| Formula | Space group | Case | experiment | Theory | Remark | Result |
|---|---|---|---|---|---|---|
| CuBe$_{2}$BS$_{4}$ | Pmn2$_{1}$ | - | - | HSE06 | - | theoretical least direct gap 3.85 eV |
| LiZr$_{2}$Tc | Fm$\bar{3}$m | - | - | PBEsol with the coupling to phonons | - | Sommerfeld coefficient γ 13.62 mJ/(mol K²) |
| Li$_{2}$CrVO$_{4}$ | Imma | - | - | r²SCAN+U | - | largest atomic moment 2.41 μB; magnetisation 0.17 T; lead of parallel spins over the best other order -54 meV per magnetic atom |
| delafossite CuRhO2 | R-3m | -0.8% biaxial strain in the (0001) plane | - | optB88-vdW | - | energy relative to the unstrained cell 1.045 meV/atom; mean in-plane stress, positive in tension -1.717 GPa |
| NbGa3 | I4/mmm | -0.75% biaxial strain in the (001) plane | - | PBEsol | - | strain normal to the (001) plane 0.315 % |
| PdPt$_{4}$PbGe | P4/mmm | - | - | r2SCAN | - | energy of formation -0.32 eV/atom |
| SrSi | Cmcm | cell parameters taken from CaSi | - | RPBE | - | theoretical band gap 0.00 eV |
| CaCuP | P6$_{3}$/mmc | - | - | PW91 | doubtful | density of states within about 0.2 eV of the Fermi level 0.095 states/eV per atom |
| wurtzite GaN | P63mc | - | thermal conductivity 2.2 W/(cm K) (n-type), thermal conductivity 2 W/(cm K) (single crystal, 1e+18 carriers per cm³, in the basal plane, 298 K, n-type, laser flash), thermal conductivity 2 W/(cm K) (single crystal, 1e+18 carriers per cm³, along c, 298 K, n-type, laser flash) | PBEsol | - | lowest optical phonon at the zone centre (negative if imaginary) 136.1 cm⁻¹; mean lattice thermal conductivity at 300 K 227.8 W/(m K); lattice thermal conductivity across the c axis at 300 K 230.6 W/(m K); lattice thermal conductivity along the c axis at 300 K 222.3 W/(m K); mean lattice thermal conductivity at 300 K with a single isotope of each element 307.5 W/(m K) |
| cubic CdTe | F$\bar{4}$3m | (001) biaxial strain, ε = +1.5% | unstrained CdTe (F-43m): thermal conductivity 7.5 W/(m K) (300 K); unstrained CdTe (cubic, F-43m): thermal conductivity 6.3 W/(m K) (300 K) | PBEsol | - | lowest optical phonon at the zone centre (negative if imaginary) 138.2 cm⁻¹; mean lattice thermal conductivity at 300 K 6.572 W/(m K); lattice thermal conductivity across the c axis at 300 K 6.636 W/(m K); lattice thermal conductivity along the c axis at 300 K 6.444 W/(m K); mean lattice thermal conductivity at 300 K with a single isotope of each element 6.717 W/(m K) |
| K$_{6}$YBi$_{3}$ | Imm2 | - | - | r²SCAN+rVV10 | - | energy of formation -0.45 eV/atom |
| Na$_{4}$AgTeO$_{6}$ | C2/m | - | - | r2SCAN | - | theoretical band gap 0.81 eV |
| La2SCl2 | R-3m | - | - | r²SCAN+rVV10 | - | density 4.55 g/cm³; energy above competing phases 8 meV/atom; cohesive energy 5.35 eV/atom; states at Fermi level 0.37 per eV per atom |
| KNbSiO$_{5}$ | Cm | - | - | r2SCAN | - | volume 14.2 Å³/atom |
| RbZr$_{4}$N$_{5}$ | P6$_{3}$mc | - | - | HSE06 | - | theoretical band gap 0.00 eV |
| alpha-Mg$_{3}$Bi$_{2}$ | P$\bar{3}$m1 | - | shear modulus 13.4 GPa (resonant ultrasound spectroscopy), Young's modulus 36 GPa (by resonant ultrasound spectroscopy) | PBEsol | - | shear modulus (Hill average) 15.74 GPa; Young's modulus (Hill average) 41.76 GPa; elastic constant C11 62.72 GPa; elastic constant C12 35.96 GPa; elastic constant C13 23.35 GPa; elastic constant C33 70.59 GPa |
| Li$_{2}$CuSb | F$\bar{4}$3m | - | - | PBEsol | - | lowest optical phonon at the zone centre (negative if imaginary) 130.9 cm⁻¹; mean lattice thermal conductivity at 300 K 4.442 W/(m K); mean lattice thermal conductivity at 300 K with a single isotope of each element 4.478 W/(m K) |
| BaTh3Ir2 | P6/mmm | - | - | r²SCAN+rVV10 | - | energy of formation -0.60 eV/atom |
| MgNbB$_{4}$ | Immm | - | - | r2SCAN | - | net moment 0.00 μB/atom |
| ZnCdGeSiO$_{6}$ | R3 | - | - | PBE0@PBE | - | theoretical smallest direct gap 5.172 eV |
| LuScIr$_{2}$ | Fm$\bar{3}$m | - | - | phonons alone in r²SCAN, at 300 K | - | mean free path of electrons at 300 K in r2SCAN 78.6 nm |
| W$_{2}$MoS$_{3}$Se$_{3}$ | Cm | sheet, 1L | - | PBE+D3(BJ) | - | cleavage energy 0.56 J/m2 |
| PdSe$_{2}$I$_{6}$ | P$\bar{1}$ | - | - | HSE06 | - | theoretical band gap 1.39 eV |
| RbAcS$_{2}$ | R$\bar{3}$m | - | - | PBE | - | net moment 0.00 μB/atom |
| delta′-NbN | - | - | - | PBE | - | lowest optical phonon at the zone centre (negative if imaginary) 167.6 cm⁻¹ |
| MgZn$_{2}$O$_{3}$ | I$\bar{4}$m2 | +3% [001] uniaxial strain | - | PBE+D3(BJ) | - | volume 12.1 Å³/atom |
| SrTl | Pm$\bar{3}$m | - | volume 32.92 Å³/atom (diffraction) | PBEsol | - | volume 32.3 Å³/atom |
| filled skutterudite LaOs$_{4}$P$_{12}$ | - | - | - | r²SCAN, quasi-harmonic to first order | - | mean linear thermal expansion at 300 K by r2SCAN 6.3 10⁻⁶/K; mean linear thermal expansion from 300 to 1000 K by r2SCAN 7.2 10⁻⁶/K; mean Grüneisen parameter at 300 K by r2SCAN 1.52; thermal pressure coefficient at 300 K by r2SCAN 3.41 MPa/K |
| Ba$_{2}$SrWO$_{6}$ | Fm$\bar{3}$m | - | - | r2SCAN | - | bulk modulus 116 GPa |
| wurtzite AlN | P63mc | +3% uniaxial strain along [11-20] | unstrained AlN (P63mc): thermal conductivity 170 W/(m K) (manufacturer's data), thermal conductivity 285 W/(m K) (300 K); unstrained AlN (wurtzite, P63mc): thermal conductivity 180 W/(m K) (ceramic) | PBEsol | - | lowest optical phonon at the zone centre (negative if imaginary) 234.0 cm⁻¹; mean lattice thermal conductivity at 300 K 269.8 W/(m K); lattice thermal conductivity across the c axis at 300 K 278.3 W/(m K); lattice thermal conductivity along the c axis at 300 K 252.6 W/(m K); mean lattice thermal conductivity at 300 K with a single isotope of each element 270.0 W/(m K) |
| pyrite-type OsS2 | Pa-3 | - | volume 14.79 Å³/atom (diffraction) | PBEsol | - | volume 14.6 Å³/atom |
| orthorhombic HfV$_{2}$ | Imma | - | - | PBE | - | net moment 0.00 μB/atom |